DFT results

When actinium oxide (Ac₂O₃) in #164 (at 4 GPa) is calculated with r²SCAN+rVV10, the mean atomic volume is 17 A^3/atom. In the lab, Ac2O3 (P-3m1) at ambient pressure shows a volume of 18.16 Å³/atom (diffraction).

When full-Heusler Fe₂TaAl is calculated with r2SCAN, the energy above hull (E_hull) is 0.0 meV/atom, the atomization energy per atom is 5.51 eV per atom, the density ρ is 10.52 g/cm³ and the E_form (SOC) is -0.293 eV per atom.

We ran r2SCAN on a neutral W monovacancy (VW) in Pr₃WO₆(BO₃) in #173 (W-rich) and found that its change in total magnetization ΔM (4f moments not counted) is 0.0 Bohr magnetons.

When Sc₄TeSe₂ in #63 is calculated with r2SCAN, the Sc 3d orbital occupancy per atom is 2.0, the band center ε_3d − E_F of occupied Sc states is -2.30 eV, the Te 5s orbital occupancy per atom is 1.7, the band center ε_5s − E_F of occupied Te states is -12.94 eV, the Te 5p orbital occupancy per atom is 4.6 and the band center ε_5p − E_F of occupied Te states is -4.65 eV.

When FeB-type zirconium monosilicide is calculated with r2SCAN, the a is 7.014 angstrom and the unit-cell edge length b is 3.789 angstrom. Experimentally, ZrSi (Pnma) has a = 6.993, b = 3.784, c = 5.3 Å (powder, Debye-Scherrer XRD, on the paper's own axes).

When GaOF in #92 (at 600 kelvin) is calculated with r2SCAN, the median mean free path of heat carriers is 13 nm, the median group velocity of heat-carrying phonons is 2.9 km/s and the median lifetime of heat-carrying phonons is 3.7 ps.

We ran r2SCAN on Hf₃FeNi₁₂ in #123 and found that its E_f is -0.4 eV per atom.

When NiBSe3 in C2/m (at 600 K) is calculated with r²SCAN+rVV10, the a-axis lattice thermal conductivity of a single 100 nm grain is 12 W/m-K, the lattice thermal conductivity along the b axis within a single 100 nm grain is 11 W/m-K and the c-axis κ_ph within one 100 nm crystallite is 1.8 W/m-K.